First-principles data

Task: estimate the WC result for delafossite AgInO₂ (#166).
Answer: lowest optical phonon at the zone centre (negative if imaginary) 75.07 cm⁻¹

Task: estimate the r2SCAN+SOC result for Sc₂CoPd (#225).
Answer: magnetic anisotropy constant -0.22 MJ/m³ and magnetic anisotropy energy -0.092 meV per magnetic atom

Task: estimate the r2SCAN+rVV10 result for InRhCl₆ (#5).
Answer: energy above hull 0.0 meV/atom, cohesive energy 3.25 eV/atom and density 3.71 g/cm³

Task: estimate the DFT-HSE06 result for KNdSiS₄ (#4) (remark: 4f levels left out).
Answer: calculated band gap 3.60 eV

Task: estimate the PET-OMAD-S (machine-learned potential) result for ε-Ti₂N (#136) ((100)-plane biaxial strain: -2.4%).
Answer: energy relative to the unstrained cell 2.943 meV/atom and mean in-plane stress, positive in tension -2.480 GPa

Q: What does HSE06+SOC give for CaCdGe (#189)?
A: The undoped conductivity over relaxation time (a, 300 K) is 8.9 ×10¹⁸ per Ω m s, the undoped conductivity over relaxation time (a, 600 K) is 11 ×10¹⁸ per Ω m s, the undoped conductivity over relaxation time (a, 900 K) is 15 ×10¹⁸ per Ω m s, the undoped conductivity over relaxation time (c, 300 K) is 21 ×10¹⁸ per Ω m s, the undoped conductivity over relaxation time (c, 600 K) is 24 ×10¹⁸ per Ω m s and the undoped conductivity over relaxation time (c, 900 K) is 29 ×10¹⁸ per Ω m s.

Q: What does r2SCAN+SOC give for electrons in C12H10Br4Hg2N4 (P-1)?
A: The Seebeck coefficient at 300 K (doping 1e+18 per cm³) is -672 μV/K, the Seebeck coefficient at 300 K (doping 1e+19 per cm³) is -473 μV/K, the Seebeck coefficient at 300 K (doping 1e+20 per cm³) is -278 μV/K and the Seebeck coefficient at 300 K (doping 1e+21 per cm³) is -94 μV/K.

Task: estimate the DFT-HSE06 result for Al₇Sb₅As₂ (#160).
Answer: calculated band gap 1.15 eV

Q: What does r2SCAN+rVV10 give for Cu₂RuS₃ (#59) (remark: the magnetic order is undecided)?
A: The magnetic moment is 0.06 μB/atom.

Task: estimate the DFT-r2SCAN result for HfTiNi₂Cu₂Al₂ (#115).
Answer: mean Bader basin volume (Hf) 13.2 Å³, mean Bader basin volume (Ti) 9.8 Å³, mean Bader basin volume (Ni) 17.6 Å³, mean Bader basin volume (Cu) 16.1 Å³ and mean Bader basin volume (Al) 8.9 Å³

Q: What does r2SCAN+rVV10 give for Tl₅GaS₄ (#59)?
A: The calculated least direct gap with spin-orbit coupling is 1.19 eV.

Task: estimate the r2SCAN+U+rVV10 result for CrPaCl6 (C2/m).
Answer: calculated least direct gap 0.69 eV and calculated band gap with spin-orbit coupling 0.53 eV

Task: estimate the r2SCAN+rVV10 result for Li₂Ga₂Te₃Se (#5).
Answer: distance to the next valence band 0.17 eV

Q: What does strained cells' levels (r2SCAN, without spin-orbit coupling) give for SrPb₄Se₅ (#123)?
A: The electrons' deformation potential is 1.9 eV.

Q: What does DFT-r2SCAN give for perovskite-type LuRh₃B?
A: The volume is 14.2 Å³/atom.
Experimentally, it has a volume of 13.99 Å³/atom (diffraction).

Task: estimate the r2SCAN+U shifted to the HSE06 gap result for U₂Ta₆O₁₉ (#63).
Answer: calculated onset above band gap 0.11 eV, onset of direct absorption at 10 per μm 5.29 eV, direct absorption at 589 nm 0.00 per μm and efficiency of an ideal solar cell 0.5 μm thick by direct absorption 11.4 %